{"compound": "B2CrNb2", "space_group": "P4/mbm", "system": "(110) slab, Nb termination above 2 Cr", "method": "r²SCAN", "workfunction [eV]": 4.24}
{"compound": "IrO4Rb4", "space_group": "I4/m", "system": "(100) slab, 8.2 Å slab", "method": "LDA", "remark": "not the ground state", "magnetization M [Bohr magnetons per atom]": 0.33}
{"compound": "HfTaC2", "space_group": "R-3m", "system": "-2% biaxial strain in the (10-10) plane", "method": "PBEsol", "near-Fermi-level density of states (DOS, window half-width ≈ 0.2 eV) [states/eV per atom]": 0.267, "mean Fermi velocity ⟨vF⟩ [10⁵ m/s]": 7.473, "total energy per atom referenced to zero strain [meV/atom]": 19.46, "half-trace of the in-plane stress tensor (compression negative) [GPa]": -13.89}
{"compound": "ZrCuInGa", "space_group": "Pmmm", "method": "r²SCAN", "interband contribution to ε2 at 3 eV": 16, "interband contribution to ε2 at 5 eV": 13}
{"compound": "2H-SnS2", "space_group": "P-3m1", "system": "S on Sn's site", "method": "DD-RSH-CAM", "remark": "further charges may be stable", "zero-phonon line energy E_ZPL for capture of an electron by the defect with charge +1 [eV]": 2.26, "Franck-Condon shift dFC for capture of an electron by a center of charge +1 [eV]": 0.38, "mean phonon energy ħω for electron capture at q = +1 [meV]": 36, "S (Huang–Rhys, lower bound) for e⁻ capture at q = +1": 10.7, "classical electron capture barrier ΔEb (initial charge +1) [eV]": 2.31, "PL peak position for radiative electron capture by the +1 charge state [eV]": 1.88}
{"compound": "Al4B2P3Sb3", "space_group": "P-4m2", "method": "N12-SX", "theoretical smallest direct gap [eV]": 0.510}
{"compound": "Rh4Sc2YZn", "space_group": "R-3m", "method": "r²SCAN", "interband contribution to ε2 at 0.5 eV": 45, "interband contribution to ε2 at 0.75 eV": 58, "interband contribution to ε2 at 1 eV": 47, "interband contribution to ε2 at 1.25 eV": 37, "interband contribution to ε2 at 1.5 eV": 20, "interband contribution to ε2 at 2 eV": 13}
{"compound": "In4Se3S2", "space_group": "C2/m", "method": "r²SCAN", "formation energy from the elements [eV atom⁻¹]": -0.63}
{"compound": "MgHgTe2", "space_group": "I-42d", "method": "HSE06", "theoretical Eg^dir [eV]": 1.57}
{"compound": "AgCrS2", "space_group": "R3m", "method": "r²SCAN", "magnetization M [Bohr magnetons per atom]": 0.00}
{"compound": "C3H4N6O4", "space_group": "Pna21", "method": "r2SCAN with spin–orbit coupling", "spin-orbit-induced spin splitting in the valence band [meV]": 0.00, "spin splitting of the conduction band [meV]": 0.00}
{"compound": "Hg2Y", "space_group": "P6/mmm", "method": "r²SCAN", "lightness (L*)": 76, "CIELAB a*": 3, "b* coordinate in CIELAB colour space": 6, "metric chroma C*ab": 6}
{"compound": "Ba2BiO6Ta", "space_group": "R-3", "method": "r2SCANh", "theoretical electronic band gap [eV]": 3.57, "experiment": "Ba2BiO6Ta (R-3): band gap = 3.2 eV (film, 40 nm, optical absorption)"}
{"compound": "Ag2ZnSnS4", "space_group": "I-4", "system": "at 8 GPa", "method": "PET-OMAD-S (machine-learned potential)", "volume [Å³ per atom]": 20.2}
{"compound": "Sc4MnNi", "space_group": "F-43m", "method": "r²SCAN", "max. atomic moment [μB]": 3.89, "saturation magnetic polarisation Js [T]": 0.00, "abs((N_↑ − N_↓)/(N_↑ + N_↓)) at EF [%]": 0.00, "ferromagnetic stabilization energy relative to the lowest competing magnetic order [meV per magnetic atom]": -53}
{"compound": "N6WZr3", "space_group": "Cmc2_1", "method": "r²SCAN", "remark": "signs depend on the cell's orientation", "r23^el [pm/V]": -1.60, "r33^el [pm/V]": 1.42, "r42^el [pm/V]": -1.40, "r13^el [pm/V]": -0.75, "r51^el [pm/V]": -0.69}
{"compound": "HfNbP2Si2", "space_group": "P4mm", "method": "r²SCAN", "ε′(633 nm)": 14, "imaginary dielectric function ε2(633 nm)": 13}
{"compound": "As3CsSi21", "space_group": "Pm", "method": "r²SCAN", "magnetization M [Bohr magnetons per atom]": 0.00}
{"compound": "Ba2OS", "space_group": "Pnma", "method": "r2SCAN+rVV10", "size of the S NMR quadrupolar coupling CQ [MHz]": 2.77, "S NQR frequency ν_NQR (highest line) [MHz]": 1.52}
{"compound": "O6PaScTi", "space_group": "P-31c", "method": "r2SCAN shifted to the HSE06 gap", "direct absorption onset at α = 1 μm⁻¹ [eV]": 4.54, "theoretical absorption threshold measured from the band-gap energy [eV]": 0.21, "direct absorption onset at α = 10 μm⁻¹ [eV]": 4.87, "direct absorption coefficient at 589 nm [per μm]": 0.00, "ideal PCE at 0.5 μm absorber thickness (direct transitions only) [%]": 0.0}
{"compound": "Rb2Ni2USe4", "space_group": "P-1", "method": "r2SCAN+rVV10", "DOS spin polarization at EF [%]": -100}
{"compound": "F4H3Li", "space_group": "R-3c", "method": "r²SCAN", "formation energy relative to the convex hull [meV/atom]": 7, "cohesion energy [eV atom⁻¹]": 3.56, "D_calc [g/cc]": 2.20}
{"compound": "AlAuS2", "space_group": "P2/c", "system": "under uniaxial strain of +2.25% in the [001] direction", "method": "HSE06", "volume [Å³ per atom]": 19.1}
{"compound": "K2AlF5·H2O", "space_group": "Cmcm", "method": "r²SCAN", "average phonon frequency of the K atoms [cm⁻¹]": 124, "average phonon frequency of the Al atoms [cm⁻¹]": 460, "average phonon frequency of the O atoms [cm⁻¹]": 346, "average phonon frequency of the H atoms [cm⁻¹]": 1718, "average phonon frequency of the F atoms [cm⁻¹]": 298}
{"compound": "CsF6KPb", "space_group": "P312", "method": "r²SCAN", "energy separation ΔE to the next valence band [eV]": 0.00}
{"compound": "CaHfO5Si", "space_group": "C2/c", "method": "r²SCAN", "remark": "has imaginary modes", "most negative phonon frequency [cm⁻¹]": -62, "highest phonon frequency ω_max [cm⁻¹]": 1013, "frequency of the highest longitudinal optical (LO) mode at the Γ point [cm⁻¹]": 1005}
{"compound": "As3Cd2Hg2K", "space_group": "R-3m", "method": "MACE-MPA-0 (machine-learned potential)", "K0 [GPa]": 24}
{"compound": "InGaO3", "space_group": "P61", "system": "-1% uniaxial strain along [0001]", "method": "HSEsol", "theoretical smallest direct gap [eV]": 3.559, "experiment": "unstrained InGaO3 (β-Ga2O3 type, C2/m): band gap = 3.3 eV (approximate)"}
{"compound": "α-quartz O2Si", "space_group": "P3_221", "system": "nearest-neighbor As_{Si}–C_{O} pair", "method": "PBE0", "remark": "As_Si–C_O(-3) has rearranged away from the named sites; the host may rearrange around As_Si–C_O(-3); As_Si–C_O(-3) may not be converged; As_Si–C_O can rearrange into a lower defect", "binding energy for As_{Si}^{1-} + C_{O}^{2-} -> (As_{Si}-C_{O})^{3-} (energy cost of separating the pair) [eV]": -0.71}
{"compound": "InTe", "space_group": "Pm-3m", "method": "r2SCAN+rVV10", "reflectivity (450 nm) [%]": 57, "reflectivity (550 nm) [%]": 27, "reflectivity (633 nm) [%]": 46, "reflectivity (650 nm) [%]": 48}
{"compound": "AgBa2Ga7", "space_group": "P-4m2", "method": "r²SCAN", "formation energy from the elements [eV atom⁻¹]": -0.46}
{"compound": "AgCuGeHgTe4", "space_group": "I-4", "system": "point defect Ga_{Hg}, 1 out of 5", "method": "vdW-DF-C09", "theoretical E_LUMO − E_HOMO [eV]": 0.000}